Formula & Symmetry & Case & Functional & Remark & Volume per atom [A^3/atom] & expt. \\
\hline
Cu3SiTe3 & P-31m & - & r²SCAN & - & 23.5 & - \\
IrCo7 & Fm-3m & - & r2SCAN+rVV10 & - & 11.4 & - \\
Ni$_{2}$Mo$_{3}$O$_{8}$ (nickel molybdenum oxide) & No. 186 & ε$_{biax}$ = -1% in the (0001) plane & GGA-PBEsol & doubtful: this method may have relaxed the cell to another structure than the given one & 10.9 & - \\
Sm$_{3}$Si$_{2}$O$_{8}$Cl & No. 62 & - & r²SCAN & - & 14.2 & volume = 14.14 Å³/atom (diffraction) \\
enargite Cu$_{3}$AsS$_{4}$ & - & - & PET-MAD-S 1.6 (machine-learned potential) & - & 18.1 & volume = 18.37 Å³/atom (diffraction) \\
BeCd$_{2}$Te$_{3}$ (beryllium cadmium telluride) & No. 156 & ε$_{biax}$ = +2.4% in the (0001) plane & SevenNet-0+D3(BJ) (machine-learned potential) & - & 30.7 & - \\
Pd2CuAl4 & R-3m & - & SevenNet-0 (machine-learned potential) & - & 15.4 & - \\
Y$_{4}$IrGe$_{3}$ (yttrium iridium germanide) & No. 25 & - & r²SCAN & - & 22.6 & - \\